BAl2As3 in I-4m2; DFT-PBEsol; lowest optical-branch frequency at the BZ center (negative for an imaginary mode) 79.90 1/cm; directionally averaged lattice thermal conductivity κ_L at 300 K 37.99 W/mK; κ_lat ⊥ c at 300 K 44.47 W/mK; average lattice thermal conductivity of the isotopically pure crystal at 300 K 38.36 W/mK
Os in P63/mmc, +0.8% biaxial strain in the (0001) plane; DFT-PBEsol; basal-plane ρ_e-ph at 300 K 8.813 μΩ cm; 300 K lattice-scattering resistivity along c 5.511 μΩ cm; total EPC strength λ 0.425; 300 K electron mean free path 8.272 nm; vs experiment: unstrained Os (P63/mmc): resistivity 8.1 μΩ cm (polycrystal, 273 K, handbook value), electron–phonon coupling constant 0.39 (by McMillan's formula, from Tc and Debye temperature, mu* = 0.13); unstrained Os (hexagonal, P63/mmc): resistivity 9.5 μΩ cm (298 K)
KSnP in P6_3mc; r2SCAN+rVV10; D_calc 3.56 g cm⁻³; energy above the convex hull of competing phases 22 meV/atom; E_coh 3.09 eV/atom
KZnAs in P6_3/mmc; PET-OMAD-S (machine-learned potential); compression modulus 36 GPa
TiNbC2 in R-3m; anisotropic Eliashberg theory in PBEsol; anisotropic Eliashberg T_c 3.3 K
U3Bi2N2 in I4/mmm; DFT-r2SCAN; highest magnetic moment on any atom 2.73 μ_B; magnetization 0.46 T; unsigned degree of spin polarisation at E_F 80 %; min(E_non-FM) − E_FM 11 meV per magnetic atom
L12 Ni3Ge in Pm-3m, at 8 GPa; DFT-r2SCAN; lowest optical-branch frequency at the BZ center (negative for an imaginary mode) 184.8 1/cm
NaOs2Si2 in I4/mmm; phonons alone in PBEsol, at 300 K; 300 K mean free path of conduction electrons 11.0 nm
Tc3Ge3As4 in R-3m; r2SCAN+rVV10; formation energy -0.18 eV/atom
SrGaC3 in R-3m; DFT-r2SCAN; magnetic moment 0.00 μB per atom
CoFe in Cmmm, (010) facet, slab thickness = 12.0 Å; RPBE; magnetic moment 2.22 μB per atom
Pd2ZnAl2 in P-3m1; DFT-r2SCAN; D_calc 6.96 g cm⁻³; energy above the convex hull of competing phases 78 meV/atom; E_coh 4.04 eV/atom; D(E_F) 0.32 per eV per atom
Ni2Cu5 in C2/m; DFT-r2SCAN; average volume per atom 11.1 Å3/atom
Sc2(CN2)3 in R32; DFT-r2SCAN (remark: without LO-TO splitting); highest Γ-point phonon frequency 2082 1/cm
Na4AsH in I4_1/a; r2SCAN with independent particles and r2SCAN's gap, where absorption reaches 1 per μm (remark: by direct transitions alone, 0.16 eV above the indirect gap); photon energy at α = 1 × 10⁴ cm⁻¹ 1.57 eV
rutile RuO2, biaxial ε_∥ = -3%, (001) plane; PET-MAD-S 1.6 (machine-learned potential); average volume per atom 10.0 Å3/atom; vs experiment: unstrained RuO2 (P42/mnm): volume 10.45 Å³/atom (diffraction)
LaYSe2 in R-3m; DFT-r2SCAN; formation energy -2.14 eV/atom
Al2Hf5N3 in R-3m; DFT-r2SCAN; theoretical E_gap 0.00 eV
LiSrN in Pnma; DFT-r2SCAN; magnetic moment 0.00 μB per atom
BaPd2Ge2 in I4/mmm; DFT-r2SCAN; D_calc 7.38 g cm⁻³; energy above the convex hull of competing phases 29 meV/atom; E_coh 4.29 eV/atom; D(E_F) 0.55 per eV per atom
Na2Au3Si in R-3m; DFT-r2SCAN; D_calc 9.79 g cm⁻³; energy above the convex hull of competing phases 20 meV/atom; E_coh 3.17 eV/atom; D(E_F) 0.29 per eV per atom
CeThRu4B4 in F222; DFT-r2SCAN; formation energy -0.62 eV/atom
BeAl in P-6m2, at 8 GPa; rev-vdW-DF2; N(E) within ~0.2 eV of E_F 0.386 states/eV per atom; ⟨v_F⟩ 11.38 10⁵ m/s
TlBSe3 in Cc; DFT-r2SCAN; D_calc 5.97 g cm⁻³; energy above the convex hull of competing phases 5 meV/atom; E_coh 3.47 eV/atom
Ba2BiInS5 in Cmc2_1; r2SCAN+rVV10; average volume per atom 27.2 Å3/atom; vs experiment: volume 27.36 Å³/atom (293 K, diffraction)
cubic Laves phase LaRh2; DFT-PBE; theoretical E_gap 0.00 eV; vs experiment: band gap 0 eV (a metal, no gap)
RbBi2 in Fd-3m; SCAN; theoretical E_gap 0.00 eV; vs experiment: band gap 0 eV (a metal, no gap)
Pt3Ga on Ru(0001) at 250 °C and −1.7% strain; VASP (RPBE); min. ΔE_ex with the 2nd layer 1.06 eV; ΔE_ads(CO) -0.887 eV; metal–adsorbate stretching frequency of CO adsorbed atop 462 1/cm; C–O stretching wavenumber of CO adsorbed at a top site 2073 1/cm
PtIrO4 in Fdd2; DFT-PBEsol; formation energy -0.71 eV/atom
Na2AcCmTe4 in I-4m2; DFT-r2SCAN; formation energy -1.56 eV/atom
Sn3Se2Te in P-3m1; DFT-PBE (remark: doubtful); modulus of rigidity (Hill average) 28.90 GPa; E_VRH 71.86 GPa; elastic stiffness constant C11 83.54 GPa; elastic stiffness constant C12 23.17 GPa; elastic stiffness constant C13 34.22 GPa; elastic stiffness constant C33 69.45 GPa
CoNiAl2 in P4/mmm; DFT-PBEsol; theoretical E_gap 0.00 eV